- La5Ge3 (I4/mcm): r²SCAN E_f -0.81 eV/atom
- cubic Laves phase NdIr₂: B3LYP E_f -0.90 eV/atom [expt.: formation enthalpy -203 kJ/mol, or -0.701 eV per atom (by direct synthesis calorimetry)]
- Nb3V2Si3 (P63/mcm): r²SCAN E_f -0.68 eV/atom
- C₁₃H₁₈BF₄NO₂ (P2₁, no. 4): r2SCAN+rVV10 E_f -0.61 eV/atom
- Fr4AtBr3 (Cmmm): r2SCAN+rVV10 E_f -1.82 eV/atom
- Li₄ScIn₃Si₈O₂₄ (P2, no. 3): r²SCAN E_f -2.78 eV/atom
- Ca₂Ni₃CuSiGe (P3m1, no. 156), 1/1 superlattice: SevenNet-0 (machine-learned potential) E_f -0.45 eV/atom
- Tl₂Cu₂SnS₄ (Ibam, no. 72): optB88-vdW E_f -0.38 eV/atom